First-principles data

Crystal & Space group & Case & Theory & Remark & Result & measured \\
\hline
β-MgSO$_4$ & - & - & DFT-r2SCAN & - & formation energy from the elements -2.1 eV per atom & formation enthalpy = -1290 kJ/mol (powder, 298.15 K, HCl solution calorimetry by Ko and Daut) \\
InCu$_5$ & Cmmm & - & DFT-r2SCAN & - & ω$_p$ 8.53 eV; RMS Fermi velocity 11.1 ×10⁵ m/s; ρ·λ 7.71 ×10⁻¹⁶ Ω m²; lowest Drude plasma frequency 8.43 eV; maximum plasma frequency 8.60 eV; product of resistivity and electron mean free path along the most favourable axis 7.56 ×10⁻¹⁶ Ω m² & - \\
GaBe$_2$CuS$_4$ & I$\bar{4}$ & - & DFT-r2SCAN & - & compression modulus 93 GPa & - \\
alpha-MnNaO$_2$ & - & - & r2SCAN+U & - & mean Na Bader volume 7.6 Å3; mean Mn Bader volume 8.3 Å3; mean O Bader volume 13.6 Å3 & - \\
AlSiTe$_3$ & P$\bar{3}$1m & at 600 K & r2SCAN+rVV10 & - & κ$_{lat}$ 2.3 W/m·K; phonon thermal conductivity of the isotopically pure crystal 2.3 W/m·K; lattice thermal conductivity κ$_L$ for 100 nm grains 1.8 W/m·K; lattice thermal diffusivity α$_L$ 1.6 mm²/s; volumetric heat capacity at constant volume 1.39 MJ/(m³ K); heat-capacity-weighted anharmonic linewidth (% of frequency) 4.5 & - \\
Ir$_2$CaSi$_2$ & I4/mmm & - & PBEsol + SOC & - & plasma energy ħω_p along a 4.1 eV; ħω_p,c 4.8 eV & - \\
Ca$_3$PN & Pm$\bar{3}$m & - & HSE06 + SOC & - & Seebeck coefficient α at 900 K without doping -77 uV/K & - \\
ZnP2S6 & C2/c & N on S's site, site 8f at 0.15 0.44 0.58 & DFT-HSE06 & further charges may be stable & ε(0/−) − E$_v$ 0.52 eV; E$_c$ − ε(0/−) 2.53 eV & - \\
TaTi on amorphous HfSiO4 & - & - & DFT-r2SCAN & a learned potential made the glass & Φ$_m$ of the separated electrode 3.495 eV; unrelaxed work of separation 2.489 J m-2 & - \\
PdAs$_2$ & C2/c & - & PET-OMAD-S (machine-learned potential) & - & shear modulus (VRH average) 36.62 GPa; Young's modulus E in the Hill approximation 95.26 GPa; Voigt-Reuss-Hill Poisson ratio ν$_{VRH}$ 0.301; polycrystalline longitudinal elastic wave velocity v$_l$ 4.210 km s⁻¹; transverse elastic wave velocity in the polycrystal 2.248 km s⁻¹; Debye temperature from elastic constants 277.4 K & - \\
ZrSi$_2$O$_6$ & C2/c & - & DFT-r2SCAN & - & atomic volume 13 A^3/atom & - \\
Fe$_9$NbSc$_2$ & R$\bar{3}$m & - & DFT-r2SCAN & - & mean Sc Bader volume 10.8 Å3; mean Nb Bader volume 16.6 Å3; mean Fe Bader volume 14.2 Å3 & - \\
zinc-blende BeS & F-43m & - & DFT-r2SCAN & - & density 2.36 g/cc; energy above the convex hull of competing phases -1222 meV atom⁻¹; E$_{coh}$ per atom 4.60 eV per atom & density = 2.36 g/cm³ (cubic, 298 K), cohesive energy = 199.7 kcal/mol, or 4.33 eV per atom \\
Ir$_8$ScY$_3$ & R3m & - & DFT-r2SCAN & - & unscreened intraband plasma energy 2.62 eV; energy of the lowest-lying plasmon 14.96 eV; Q$_{LSP}$ (−ε′/ε″) at 633 nm 0.12; α$_s$ (opaque sample) 33 %; visible light transmission (VLT) through a 10 nm film 11 %; hyperbolic bandwidth 0.00 eV & - \\
Pd$_5$LaAs$_2$ & Immm & - & DFT-r2SCAN & - & closest Pd–As contact distance 2.40 Å; closest La–As contact distance 3.19 Å & - \\
Ti2MnNiIr2Ga2 & #115 & - & DFT-r2SCAN & - & D(E$_F$) 0.36 per eV per atom & - \\
Sr2BiAlO6 & Fm-3m & - & DFT-r2SCAN & - & energy above the ground-state hull 36 meV atom⁻¹; E$_{coh}$ per atom 5.12 eV per atom; density 6.72 g/cc; formation energy per atom including spin-orbit coupling -2.422 eV per atom & - \\
La2Pd4SnSi3 & P-4m2 & - & DFT-r2SCAN & - & Fermi-level DOS including spin-orbit effects 0.56 per eV per atom & - \\
Ga$_2$CdO$_4$ & P$\bar{4}$2m & - & DFT-PBEsol & - & electron effective mass m* 0.24 m0 & - \\
h-BN & P6$_3$/mmc & substitutional manganese on the boron site & r2SCAN+rVV10 with HSE06 band edges & - & ε(+/0) − E$_v$ 2.19 eV; E$_c$ − ε(+/0) 3.33 eV; ε(0/−) − E$_v$ 3.53 eV; E$_c$ − ε(0/−) 1.99 eV; ε(−/2−) − E$_v$ 5.34 eV; E$_c$ − ε(−/2−) 0.17 eV & - \\
Ag$_2$KBr$_3$ & Pmmn & - & r2SCAN+rVV10 & - & energy above the ground-state hull 33 meV atom⁻¹; E$_{coh}$ per atom 2.87 eV per atom; density 4.88 g/cc & - \\
TaGe$_2$ & P6$_4$22 & on the lattice of TaSi2 & PET-MAD-S 1.6 (machine-learned potential) & - & lowest Γ-point phonon frequency excluding acoustic modes (imaginary reported as negative) 114.8 cm^-1 & - \\
V4W2Ga3C3 & C2/c & - & DFT-r2SCAN & - & electron occupation of the 4p subshell per gallium atom 2.3; occupied Ga 4p band center relative to the Fermi level -3.83 eV; electron occupation of the 2p subshell per carbon atom 3.3; occupied C 2p band center relative to the Fermi level -5.42 eV & - \\
Nb3ZnN & Cmcm & - & DFT-r2SCAN & metallic, and in good metals electrons carry most of the heat & ratio of bulk modulus to shear modulus 2.15; longitudinal acoustic velocity 6.47 km s⁻¹; transverse speed of sound 3.47 km s⁻¹; mean sound speed 3.87 km s⁻¹; T$_D$ 473 K; lower limit of lattice thermal conductivity 1.3 W/m·K & - \\
ScGdO$_3$ & R$\bar{3}$ & at 600 K & DFT-r2SCAN & - & third- to second-order force ratio F$_3$/F$_2$ in percent at classical thermal displacements 20; 100 × τ$_{4ph}$⁻¹/τ$_{total}$⁻¹ for heat-carrying modes 7; percentage of lattice thermal conductivity from wave-like tunnelling 16 & - \\
FrCl$_5$ & C2/m & - & r2SCAN+rVV10 & - & energy above the ground-state hull 0.0 meV atom⁻¹; density 3.60 g/cc; formation energy per atom including spin-orbit coupling -0.950 eV per atom & - \\
Fe(110)/1L-BiOBr contact & - & - & r2SCAN+rVV10 with HSE06 band edges & this method failed a lab check: a barrier's change between two contacts, against spectra & p-type SBH 3.64 eV & - \\
Pd4Mg3In5 & P-43m & - & DFT-r2SCAN & - & lowest Γ-point phonon frequency excluding acoustic modes (imaginary reported as negative) 83.02 cm^-1 & - \\
a-Si$_{0.66}$Al$_{0.22}$Y$_{0.12}$O$_{1.544}$N$_{0.191}$ & - & - & DFT-r2SCAN & a learned potential made the glass & computed E$_g$ including tail states 3.998 eV & - \\
AgRu$_5$Sc$_6$ & Immm & - & DFT-r2SCAN & - & D(E$_F$) 0.55 per eV per atom & - \\
SnNa$_4$O$_3$ & Cc & - & DFT-r2SCAN & - & largest component of the Pockels tensor 4.39 pm/V; max. electro-optic FOM (n³r) 27.6 pm/V; largest electro-optic n³r normalised to the permittivity along the field 3.67 pm/V & - \\
AgBaP$_3$O$_9$ & P2$_1$2$_1$2$_1$ & - & DFT-r2SCAN & - & G-modulus 17.9 GPa; tensile modulus 46.9 GPa; Poisson's ratio 0.31; density 3.95 g/cc; K 39.9 GPa; A$_U$ 0.69 & - \\